Computed values

Calculations on TiFe4Si3 [P4/mmm, #123] (temp. 600 K) with DFT (r2SCAN) yield a lattice thermal conductivity (a) of 21 W/(m K), a lattice thermal conductivity (b) of 21 W/(m K) and a lattice thermal conductivity (c) of 19 W/(m K).
Calculations on Na2ScInCl6 [R3, #146] with AK13 yield a hole mass (harmonic mean over directions) of 2.815 m_e.
Calculations on ordered Cs0.5K0.5LiTe [P4mm, #99] with TASK yield a mean electron effective mass of 0.61 electron masses.
With r2SCAN+U, we obtain for P2-NaCoO2 [P63/mmc] an electron density of states mass of 4.2 m_e, an effective density of conduction states at 300 K of 2.2e+20 per cm³, a distance to the next conduction band of 0.19 eV, a hole mass of 3.3 m_e, a hole density of states mass of 11 m_e and an effective density of valence states at 300 K of 8.6e+20 per cm³.
Calculations on Ba3Lu4O9 [R32] with DSH yield a calculated smallest direct gap of 6.030 eV. In experiments on Ba3Lu4O9 (R3), the band gap is 5.64 eV (powder, diffuse reflectance).
With DFT (r2SCAN), we obtain for the (100) surface of spinel MgIn2O4 [Fd-3m] a surface ionization energy of 5.89 eV.
Calculations on N_{O} in Bi2O3 (bismuth(III) oxide) [P2_1/c, #14] (4e Wyckoff site, (x, y, z) = (0.22, 0.05, 0.34)) with r2SCAN with HSE06 band edges (remark: further charges may be stable) yield an emission width at 300 K (electron capture at charge 0) of 0.47 eV.
Calculations on ScAu2 [I4/mmm, #139] with DFT (r2SCAN) yield a formation energy of -0.87 eV per atom. As measured, ScAu2 (I4/mmm) has a formation enthalpy of -250.2 kJ/mol (high-temperature direct synthesis calorimetry).
Calculations on Mg_{Cu} in Cu2CdSiTeSe3 [Cm, #8] with r2SCAN with HSE06 band edges yield a transition level above valence band (+1/0) of 1.36 eV and a transition level below conduction band (+1/0) of 0.01 eV.
With DFT (PBEsol), we obtain for MgCuN [P42/mmc] a lowest optical phonon at the zone centre (negative if imaginary) of -57.24 cm⁻¹.
With hybrid DFT (HSE06), we obtain for Ba2TiTaO6 [P4/mmm, #123] (remark: doubtful: it includes the strain energy of another functional's geometry) a formation energy of -3.16 eV per atom.
Calculations on BN [F-43m] (-1% uniaxial strain along [001]) with DFT (r2SCAN) yield a lowest optical phonon at the zone centre (negative if imaginary) of 1049 cm⁻¹, a mean electronic relative permittivity of 4.448, a long-wavelength refractive index (mean over directions) of 2.109 and a birefringence (extraordinary less ordinary index) of -0.012. Experimentally, unstrained BN (hexagonal layered (hBN), P63/mmc) has a size of the birefringence of 0.9 (single crystal, at 250 nm, optically negative, imaging spectroscopic ellipsometry). Experimentally, unstrained BN (zincblende, F-43m) has an electronic permittivity of 4.5 and a refractive index of 2.117 (nominally at 540-590 nm).
Calculations on Na4AlSbO6 [C2, #5] with DFT (r2SCAN) yield an electron mass (at 3° from a) of 0.39 m_e, an electron mass (along b) of 0.40 m_e and an electron mass (at 3° from the normal to the ab plane) of 0.50 m_e.
With AM05, we obtain for Ba2Mg3Ge [R-3m, #166] a formation energy of -0.22 eV per atom.
With HSE06 + SOC, we obtain for free carriers (electrons) in PbZrO3 (PZO) [P2_1/c, #14] a Seebeck coefficient at 900 K (doping 1e+18 per cm³) of -744 μV/K, a Seebeck coefficient at 900 K (doping 1e+19 per cm³) of -546 μV/K, a Seebeck coefficient at 900 K (doping 1e+20 per cm³) of -348 μV/K and a Seebeck coefficient at 900 K (doping 1e+21 per cm³) of -155 μV/K.
With PET-OMat-S (machine-learned potential), we obtain for In4Sn [C2/m, #12] ((001) plane strained biaxially by -1.5%) an energy relative to the unstrained cell of 1.912 meV/atom and a mean in-plane stress, positive in tension of -0.760 GPa.
Calculations on La4TaN5 [I4, #79] with DFT (r2SCAN) yield a lowest plasma frequency of any direction of 2.98 eV, a highest plasma frequency of any direction of 3.92 eV, a plasma frequency along a of 2.98 eV, a plasma frequency along b of 2.98 eV, a plasma frequency along c of 3.92 eV and a root-mean-square Fermi velocity of 4.78 10⁵ m/s.
Calculations on RbNaAg2Se2 [P-3m1] with PET-OMAD-S (machine-learned potential) yield a shear modulus (Hill average) of 16.69 GPa, a Young's modulus (Hill average) of 42.80 GPa, an elastic constant C11 of 85.29 GPa, an elastic constant C12 of 38.23 GPa, an elastic constant C13 of 18.84 GPa and an elastic constant C33 of 28.29 GPa.
With DFT (r2SCAN), we obtain for Rh4Zn2AlSn [P4/mmm, #123] an interband ε2 (0.5 eV) of 13, an interband ε2 (0.75 eV) of 16, an interband ε2 (1 eV) of 20, an interband ε2 (1.25 eV) of 22, an interband ε2 (1.5 eV) of 21 and an interband ε2 (2 eV) of 19.
Calculations on Zr4SiC2Sb [P-6m2, #187] with DFT (r2SCAN) yield an absorption of a small sphere in water (400 to 700 nm) of 15 μm²/μm³ and an absorption of a small sphere in water (700 to 1350 nm) of 6.4 μm²/μm³.
Calculations on Ba5Ru2O10 [P63/mmc] with DFT (r2SCAN) (remark: not an altermagnet) yield a spin polarisation of a current along its best direction of 0.00 %, a largest altermagnetic splitting of 0.00 eV and a mean altermagnetic splitting of 0.000 eV.
With r2SCAN+rVV10, we obtain for KCo2In9 [P6/mmm] (remark: the magnetic order is undecided) a largest atomic moment of 0.53 μB, a magnetisation of 0.00 T, a size of the spin polarisation at Fermi level of 0.00 % and a lead of parallel spins over the best other order of -3 meV per magnetic atom.
Calculations on tetragonal LaC2 [I4/mmm] with DFT (r2SCAN) yield a lowest optical phonon at the zone centre (negative if imaginary) of 281.8 cm⁻¹.
With PET-MAD-S 1.6+D3(BJ) (machine-learned potential), we obtain for ordered Cd0.6Hg0.4Te [R3m, #160] a bulk modulus of 40 GPa.
Calculations on FeV2O6 [C2/m, #12] (temp. 300 K) with r2SCAN+U yield a frequency below which heat is carried (50%) of 96 cm-1 and a frequency below which heat is carried (90%) of 497 cm-1.
With r2SCAN+U, we obtain for Zn3MnF8 [Cm] a highest phonon frequency of 621 cm-1, a highest longitudinal phonon frequency at gamma of 620 cm-1, a mean phonon frequency of 244 cm-1, a Debye temperature of the mean phonon frequency of 468 K, a widest phonon gap of 48 cm-1 and a zero point energy of 45.4 meV/atom.
With DFT (r2SCAN), we obtain for Sr3Zn3Si2 [Cmcm, #63] an interband ε2 (3 eV) of 8.9 and an interband ε2 (5 eV) of 5.6.
With HSE06 + SOC, we obtain for tetragonal thallium indium diselenide [I4/mcm, #140] a undoped Seebeck coefficient with scattering by density of states (600 K) of -149 μV/K and a undoped Seebeck coefficient with scattering by density of states (900 K) of -105 μV/K.
Calculations on CeMn(PO4)2 [P-3m1] with r2SCAN+U yield a magnetisation of 0.38 T.
With DFT (r2SCAN), we obtain for BiPd2O4 [I4_1/a, #88] a resistivity times mean free path along worst axis of 203 ×10⁻¹⁶ Ω m².
With r2SCAN+rVV10, we obtain for Ba6Pt2PI3 [C2/m, #12] a net magnetic moment of 0.07 μB per atom.
With DFT (r2SCAN), we obtain for Y2Ni2Sn [Cmmm, #65] (remark: metallic, and in good metals electrons carry most of the heat) a bulk over shear modulus of 2.60, a longitudinal sound speed of 4.47 km/s, a transverse sound speed of 2.26 km/s, a mean sound speed of 2.53 km/s, a Debye temperature of 277 K and a minimum lattice thermal conductivity of 0.67 W/(m K).